Calculations on Ag<sub>2</sub>CrF<sub>6</sub> (space group P321) with HSE06 yield a theoretical band gap of 0.08 eV.
Calculations on CsLu7Se11 (space group Cmce) with r²SCAN0 yield a theoretical band gap of 3.31 eV.
With r2SCAN, we obtain for CeRhGa (space group Pnma) a theoretical band gap of 0.00 eV.
Calculations on In3AlAsP3 (space group Pmm2) with HSE06 yield a theoretical band gap of 1.68 eV.
Calculations on CsRb(SH)<sub>2</sub> (space group I4/m) with DD-r²SCANH with spin-orbit coupling yield a theoretical band gap of 5.96 eV.
With HSE06, we obtain for Rh<sub>2</sub>NiAl<sub>3</sub> (space group P4/mmm) a theoretical band gap of 0.00 eV.
With HSE06, we obtain for AlSnBrCl<sub>4</sub> (space group C2/m) a theoretical band gap of 4.23 eV.
With LDA, we obtain for MgZn<sub>3</sub>Se<sub>2</sub>Te<sub>2</sub> (space group P3m1) a theoretical band gap of 0.33 eV.
With HSE06, we obtain for Cu<sub>3</sub>VO<sub>6</sub> (space group P-1) a theoretical band gap of 2.33 eV.
With r²SCAN+U, we obtain for YCu<sub>2</sub>O<sub>4</sub> (space group C2/c) a theoretical band gap of 0.77 eV.
Calculations on Mn3Rh (space group Immm) with r2SCAN yield a theoretical band gap of 0.00 eV.
Calculations on TlIr(PO<sub>4</sub>)<sub>2</sub> (space group C2/m) with HSE06 yield a theoretical band gap of 1.23 eV.
With HISS, we obtain for Ta<sub>4</sub>NbVC<sub>3</sub> (space group P3m1) a theoretical band gap of 0.00 eV.
With GW (G₀W₀@r²SCAN), we obtain for AgVF<sub>6</sub> (space group C2/m) a theoretical band gap of 2.10 eV.
With MS0, we obtain for platinum mercury fluoride (PtHgF6) (space group R-3) (uniaxially strained by -0.8% along [0001]) a theoretical band gap of 2.04 eV.
Calculations on FeB-type MnB (space group Pnma) (+1.5% uniaxial strain along [010], other dimensions held) with optPBE-vdW yield a theoretical band gap of 0.00 eV. In experiments on unstrained MnB (Pnma), the band gap is 0 eV (a metal, no gap).
With HSE06, we obtain for Ti4NiAg (space group P4/mmm) a theoretical band gap of 0.00 eV.
With HSE06, we obtain for Cd3In3P3Se2S (space group Cm) (at 1 GPa) a theoretical band gap of 1.50 eV.
Calculations on Se<sub>2</sub>S (space group P1) (-3.6% (001) biaxial strain, out-of-plane dimension fixed) with N12-SX yield a theoretical band gap of 2.31 eV.
With r²SCAN+rVV10, we obtain for CsTl<sub>2</sub>In<sub>3</sub>Br<sub>6</sub> (space group C2/m) a theoretical band gap of 2.19 eV.
Calculations on EuMg<sub>5</sub> (space group C2/m) with HSE12s yield a theoretical band gap of 0.00 eV.
Calculations on Cs<sub>2</sub>SnIBr<sub>5</sub> (space group I4mm) with HSE06 yield a theoretical band gap of 1.79 eV. As measured, Cs2SnIBr5 (alloy, Fm-3m) has a band gap of 2.36 eV (film, optical absorption edge).
Calculations on Li2Al7O2N6F (space group I-4m2) with HSE06 yield a theoretical band gap of 4.91 eV.
With r²SCAN+rVV10, we obtain for TaSe<sub>2</sub> (space group R-3m) ((0001)-plane biaxial strain: -1.6%) a theoretical band gap of 0.00 eV. As measured, unstrained TaSe2 (P63/mmc) has a band gap of 0 eV (a metal, no gap).